compound, symmetry, functional, remark, result, observed
Ca2PtGe3, P6/mmm, r²SCAN, -, dν/dP of the highest-wavenumber mode 5.3 cm-1/GPa; γ_i of the highest-frequency mode 1.27; lowest mode gamma of vibrations at 50 cm-1 or higher 0.5; volumetric elastic modulus 62 GPa, -
stannite Cu₂ZnSnS₄, -, r²SCAN, -, dν/dP of the highest-wavenumber mode 6.3 cm-1/GPa; γ_i of the highest-frequency mode 1.41; lowest mode gamma of vibrations at 50 cm-1 or higher -0.8; volumetric elastic modulus 77 GPa, "Cu2ZnSnS4 (ordered kesterite, I-4): bulk modulus 74 GPa (300 K, high-pressure powder XRD)"
Sb₂O(SO₄)₂, P4₁2₁2, r²SCAN, -, dν/dP of the highest-wavenumber mode -30.7 cm-1/GPa; γ_i of the highest-frequency mode -0.44; volumetric elastic modulus 17 GPa, -
Cu₂RuO₅, P4mm, r2SCAN+rVV10, -, dν/dP of the highest-wavenumber mode 7.5 cm-1/GPa; γ_i of the highest-frequency mode 0.12; lowest mode gamma of vibrations at 50 cm-1 or higher -0.2; volumetric elastic modulus 16 GPa, -
AuSn, Pnma, r²SCAN, -, dν/dP of the highest-wavenumber mode 4.2 cm-1/GPa; γ_i of the highest-frequency mode 2.30; lowest mode gamma of vibrations at 50 cm-1 or higher 1.2; volumetric elastic modulus 78 GPa, -
ordered Hf₀.₅Zr₀.₅O₂, I4₁md, r²SCAN, -, dν/dP of the highest-wavenumber mode 5.4 cm-1/GPa; γ_i of the highest-frequency mode 1.47; lowest mode gamma of vibrations at 50 cm-1 or higher -8.2; volumetric elastic modulus 216 GPa, -
CaGe₃, I4/mmm, r²SCAN, "In frozen waves, with the same functional and other k-points, the mode nearest to the one at 25 cm⁻¹ lies at 45, so that frequency is doubtful", dν/dP of the highest-wavenumber mode 6.5 cm-1/GPa; γ_i of the highest-frequency mode 1.56; lowest mode gamma of vibrations at 50 cm-1 or higher -1.2; volumetric elastic modulus 54 GPa, -
ordered AgGa₀.₅Al₀.₅Te₂, I4̄, r2SCAN+rVV10, -, dν/dP of the highest-wavenumber mode 8.2 cm-1/GPa; γ_i of the highest-frequency mode 1.33; lowest mode gamma of vibrations at 50 cm-1 or higher -0.4; volumetric elastic modulus 50 GPa, -